Simulation summary

Task: estimate the DFT (r2SCAN) result for Ir3Ca2O8 (space group R-3m).
Answer: reflectance at 450 nm 16 %, reflectance at 550 nm 11 %, reflectance at 633 nm 6 % and reflectance at 650 nm 5 %

Task: estimate the r²SCAN+rVV10 with HSE06 band edges result for the interface between Sb(0001) and LiCl(110).
Answer: barrier height ΦBn 4.11 eV

Task: estimate the r²SCAN+U shifted to the HSE06 gap result for Fe4O3F5 (space group Imm2).
Answer: refractive index along the a axis at 589 nm 1.97, refractive index n along [010] at λ = 589 nm 1.81 and refractive index along the c axis at 589 nm 2.29

Q: What does DFT (r2SCAN) give for Al2Pd5U (space group I4/mmm)?
A: The formation energy from the elements is -0.79 eV atom⁻¹.

Q: What does r²SCAN+rVV10 give for AgMn5As2 (space group Amm2)?
A: The density ρ is 6.80 g/cc, the energy above the convex hull of competing phases is 95 meV/atom, the cohesion energy is 3.52 eV atom⁻¹ and the N(EF) is 0.32 per eV per atom.

Task: estimate the r²SCAN+rVV10 result for PdK2P2 (space group Cmcm) (for T = 300 K).
Answer: phonon thermal conductivity in the a direction inside one 100 nm grain 0.89 W m⁻¹ K⁻¹, κL along b in a single 100 nm grain 0.68 W m⁻¹ K⁻¹ and lattice thermal conductivity along the c axis within a single 100 nm grain 1.4 W m⁻¹ K⁻¹

Task: estimate the DFT (r2SCAN) result for ZnRuCoNb (space group F-43m).
Answer: minimum Co–Zn interatomic distance 2.61 Å, minimum Nb–Co interatomic distance 2.61 Å and minimum Nb–Ru interatomic distance 2.61 Å

Task: estimate the DFT (r2SCAN) result for CsZn4BO11P2 (space group P21/m).
Answer: minimum B–O interatomic distance 1.38 Å, minimum P–O interatomic distance 1.52 Å, minimum Zn–O interatomic distance 1.90 Å and minimum Cs–O interatomic distance 3.11 Å

Q: What does DFT (r2SCAN) give for VCu2NaS4 (space group P-42m) (+1.2% axial strain in the [110] direction)?
A: The calculated direct band gap is 1.316 eV.

Q: What does DFT (r2SCAN) give for SnGaY4N (space group Cmcm)?
A: The ħω_p is 1.19 eV, the rms band velocity at the Fermi level is 3.74 ×10⁵ m/s, the ρ·λ is 143 ×10⁻¹⁶ Ω m², the lowest plasma frequency ωp is 1.00 eV, the largest principal value of ωp is 1.49 eV and the ρλ product along the best axis is 105 ×10⁻¹⁶ Ω m².

Q: What does r²SCAN+rVV10 with HSE06 band edges give for tetragonal AlInP2(112) [zincblende (110)] with a cubic SrO(100) overlayer, fit 2?
A: The VBM of the film relative to the substrate is -0.580 eV and the CBM of the film relative to the substrate is 2.01 eV.

Task: estimate the r²SCAN+rVV10 result for C12H10Cl2N6O8 (space group P-1).
Answer: mean Bader atomic volume of carbon 9.6 Å3, mean Bader atomic volume of hydrogen 4.8 Å3, mean Bader atomic volume of oxygen 16.5 Å3, mean Bader atomic volume of nitrogen 13.3 Å3 and mean Bader atomic volume of chlorine 5.5 Å3

Task: estimate the r²SCAN+U+rVV10 result for MnTlKCl4 (space group P21/m).
Answer: Bader partial charge averaged over K sites 0.86 e, Bader partial charge averaged over Tl sites 0.78 e, Bader partial charge averaged over Mn sites 1.37 e and Bader partial charge averaged over Cl sites -0.75 e

Task: estimate the DFT (r2SCAN) result for magnesium difluoride (MgF2) (space group Pbcn).
Answer: atomic volume 10.7 Å³ per atom
As measured, MgF2 (P42/mnm) has a volume of 10.87 Å³/atom (diffraction).

Task: estimate the DFT (LDA) result for AlTiH6 (space group R-3).
Answer: density of electronic states g(E) within roughly 0.2 eV on either side of the Fermi level 0.301 states/eV per atom

Task: estimate the DFT (r2SCAN) result for LaMnOTe2 (space group C2/m) (at 300 K).
Answer: median MFP of heat-carrying phonons 16 nm, median vg of heat-carrying phonons 1.7 km s⁻¹ and median relaxation time τ of the heat carriers 9.1 ps